Calculated properties

PET-OMAD-S (machine-learned potential) run on tetragonal YB₂C₂ (P4/mbm) finished: volume = 10.0 Å³/atom
DFT-r2SCAN run on YRhGa (Pnma) finished: volume = 18.8 Å³/atom
r2SCAN+U+rVV10 run on trigonal MnRuI₆ (P312) finished: volume = 34.2 Å³/atom
r2SCAN+rVV10 run on CaCd2S3 (P-3m1) finished: volume = 20.9 Å³/atom
r2SCAN+D4 run on NO3Cl (P21/m) finished: volume = 16.8 Å³/atom
DFT-HSE06 run on half-Heusler LiCdSb finished: volume = 24.3 Å³/atom
DFT-r2SCAN run on cubic Ni₂CuAl (Fm3̄m) finished: volume = 11.3 Å³/atom
DFT-PBE run on smithsonite (zinc carbonate) (R3̄c) finished: volume = 9.8 Å³/atom; vs observed: volume 9.39 Å³/atom (diffraction)
DFT-r2SCAN run on BaLa2Th2O8 (R-3m) finished: volume = 16.4 Å³/atom
DFT-r2SCAN run on orthorhombic Pd₃Pb₂S₂ (Imma) finished: volume = 20.9 Å³/atom
r2SCAN+rVV10 run on triclinic Li₃PH(BH₄) (P1) finished: volume = 10.4 Å³/atom
DFT-PBEsol run on AlB2-type yttrium diboride finished: volume = 11.8 Å³/atom; vs observed: volume 11.98 Å³/atom (diffraction)